First-principles data

Experiment gives Au on Al2O3 (amorphous) a Schottky barrier for electrons of 4.1 eV (ALD film on (100) Si, not crystallized, internal photoemission). According to r2SCAN+rVV10 with HSE06 band edges, the gold (111)/corundum-type alumina (0001) interface has an n-type SBH of 5.96 eV.
According to DFT (PBEsol), PtAg$_{3}$ (Pm$\bar{3}$m, No. 221) has a volume per atom of 16.1 Å³/atom.
At the r2SCAN meta-GGA level, Be$_{3}$ZnSeTe$_{3}$ (R3m, No. 160) shows a formation energy per atom of -0.54 eV/atom.
At the HSE06 hybrid DFT level, V6O7F5 (P1) shows a largest unsigned sphere-projected magnetic moment among vanadium sites of 1.53 μB.
At the r2SCAN+rVV10 level, a neutral $\mathrm{V_{Se}}$ center (site 3 of 10) in Ta$_{2}$TiPt$_{2}$Se$_{10}$ (P1, No. 1) (30 atoms/cell) shows a mean density of states in a window of roughly ±0.4 eV centred on E$_{F}$ of 0.339 states/eV per atom.
According to r2SCAN+rVV10, a-Sn$_{22}$Ga$_{11.6}$Zn$_{2.5}$O$_{63.9}$ (remark: a learned potential made the glass) has a Cahill minimum lattice thermal conductivity at 300 K of 1.0 W/mK, a κ$_{min}$ (Cahill-Pohl, high-T limit) of 1.2 W/mK, a compressional wave velocity of 5.49 km/s and a v$_{T}$ of 2.83 km/s.
According to r2SCAN+U+rVV10, CoTiI$_{6}$ (C2/m, No. 12) has a mean Bader charge on cobalt atoms of 0.90 e, a mean Bader charge on titanium atoms of 1.76 e and a mean Bader charge on iodine atoms of -0.44 e.
At the vdW-DF-cx level, Th$_{2}$S$_{3}$ (Pnma, No. 62) shows a net magnetization of 0.00 Bohr magnetons per atom.
At the HSE06 hybrid DFT level, WAg$_{2}$Cu (P4/mmm, No. 123) (remark: doubtful: it includes the strain energy of another functional's geometry) shows a formation energy per atom of 0.51 eV/atom.
According to r2SCAN meta-GGA, Hf$_{2}$NbGe (P4/mmm, No. 123) has an intraband plasma frequency of 4.13 eV, a √⟨v_F²⟩ of 4.07 ×10⁵ m/s, an interconnect figure of merit ρλ of 12.4 ×10⁻¹⁶ Ω m², a lowest Drude plasma frequency of 3.77 eV, a maximum Drude plasma frequency of 4.30 eV and a product of resistivity and electron mean free path along the most favourable axis of 11.1 ×10⁻¹⁶ Ω m².
According to r2SCAN+U, Cs$_{3}$Mo$_{6}$O$_{2}$(PO$_{4}$)$_{2}$(P$_{2}$O$_{7}$)$_{4}$ (P$\bar{1}$, No. 2) has a Fermi-level density of states of 0.066 per eV per atom.
At the r2SCAN meta-GGA level, Ag$_{2}$BiTeO$_{6}$ (R$\bar{3}$, No. 148) shows a mean Bader charge on silver atoms of 0.76 e, a mean Bader charge on bismuth atoms of 2.19 e, a mean Bader charge on tellurium atoms of 3.37 e and a mean Bader charge on oxygen atoms of -1.18 e.
At the r2SCAN meta-GGA level, Sc3Cu2Ge4 (C2/m) shows a stiffness matrix element C$_{44}$ of 54.0 GPa, a stiffness matrix element C$_{55}$ of 46.5 GPa, a stiffness matrix element C$_{66}$ of 79.6 GPa, a stiffness matrix element C$_{15}$ of -7.4 GPa, a stiffness matrix element C$_{25}$ of 11.8 GPa and a stiffness matrix element C$_{35}$ of -16.8 GPa.
According to r2SCAN meta-GGA, YRh$_{4}$GaSn$_{2}$ (R$\bar{3}$m, No. 166) has a V$_{zz}$(Sn) of 14.5 ×10²¹ V/m² and a Sn-site field-gradient asymmetry parameter of 0.00.
At the r2SCAN meta-GGA level, Ta$_{3}$Re$_{2}$CoSi$_{3}$ (P$\bar{6}$2m, No. 189) shows a formation energy per atom of -0.52 eV/atom.
At the r2SCAN meta-GGA level, YCuAu (P$\bar{6}$m2, No. 187) shows a partial DOS of Y 4d states at E$_{F}$ per eV and Y atom of 0.83, a partial DOS of Cu 3d states at E$_{F}$ per eV and Cu atom of 0.072 and a partial DOS of Au 5d states at E$_{F}$ per eV and Au atom of 0.058.
According to r2SCAN meta-GGA, Gd3MnAlS7 (P6_3) has a net magnetization of 0.00 Bohr magnetons per atom.
At the r2SCAN meta-GGA level, Gd$_{2}$MoO$_{3}$(SeO$_{3}$)$_{3}$ (P$\bar{1}$, No. 2) (calculated at 600 K) shows a lattice thermal conductivity along the a axis of 2.1 W/mK, a κ$_{lat}$ (b axis) of 2.1 W/mK and a phonon thermal conductivity parallel to c of 1.4 W/mK.
According to r2SCAN+rVV10, La$_{6}$SeS$_{5}$ (C2/m, No. 12) has a d$_{NN}$(La–S) of 2.89 Å and a d$_{NN}$(La–Se) of 3.02 Å.
According to r2SCAN with HSE06 band edges, V3Ge on AlGaAs2(001) (remark: this method failed its lab check) has an n-type SBH of 0.91 eV and a p-type SBH of 0.83 eV.
According to r2SCAN+U, MnF$_{2}$ (Pa$\bar{3}$, No. 205) has a net magnetization of 0.00 Bohr magnetons per atom.
At the MACE-MPA-0 (machine-learned potential) level, Al$_{5}$Te$_{6}$ (C2/m, No. 12) shows an arithmetic mean of the Voigt and Reuss shear moduli of 27.55 GPa, a modulus of elasticity (Hill average) of 66.68 GPa, a ν (Hill average) of 0.210, a speed of sound (longitudinal, polycrystalline) of 3.801 km/s, a polycrystalline shear wave velocity of 2.302 km/s and a Debye temperature from elastic wave velocities of 255.2 K.
According to r2SCAN meta-GGA, Fe$_{2}$Pd$_{6}$Au (Fmmm, No. 69) has a calculated band gap E$_{g}$ of 0.00 eV.
According to r2SCAN+rVV10 with HSE06 band edges, cubic silicon (111) covered by orthorhombic yttrium fluoride (101) has a valence band offset ΔE$_{v}$ (positive if lower in Si) of -7.28 eV and a conduction band offset ΔE$_{c}$ (positive if lower in Si) of 1.92 eV.
As measured, CsNiBr3 (P63/mmc) has a volume of 29.66 Å³/atom (100 K, diffraction). According to r2SCAN+U+rVV10, CsNiBr3 (P63/mmc) has a volume per atom of 29.9 Å³/atom.
According to r2SCAN+rVV10, KBa$_{2}$O (Cmme, No. 67) has a volume per atom of 54.6 Å³/atom.
At the r2SCAN meta-GGA level, Yb3AuIn3Ge2 (P-62m) shows a partial DOS of Ge 4p states at E$_{F}$ per eV and Ge atom of 0.13.
According to HSE06 hybrid DFT, $\mathrm{F_{i}}$–$\mathrm{As_{Si}}$ in zinc blende Si$_{0.5}$Ge$_{0.5}$ (long-range-ordered alloy) (remark: As_Si–F_i(+2) can rearrange into a lower defect) has a magnetic moment (q = +2) of 0 μB.
According to CAM-B3LYP, BeHg$_{2}$Se$_{2}$Te (Imm2, No. 44) has a calculated direct gap E$_{g}$,dir of 3.172 eV.
At the r2SCAN meta-GGA level, a dilute Te solute in Cu$_{7}$Ag (Fm$\bar{3}$m, No. 225) (remark: it replaces Cu) shows an E$_{sol}$ at the solubility limit of 1.03 eV and a volume change of 13.2 Å³ per solute atom.
At the r2SCAN+rVV10 with HSE06 band edges level, a $\mathrm{F_{Te}}$ center in InSiTe$_{3}$ (C2/m, No. 12) (Wyckoff site 8j, x = 0.24, y = 0.17, z = 0.74, optimal growth conditions for forming the defect) shows a formation energy (E$_{F}$ = E$_{g}$/2) of 0.77 eV.
According to SevenNet-l3i5+D3(BJ) (machine-learned potential), anhydrous copper nitroprusside (FeCuC$_{5}$N$_{6}$O) (+2.4% biaxial strain parallel to (001), zero out-of-plane strain) (remark: without LO-TO splitting) has an ω$_{max}$(Γ) of 2266 1/cm.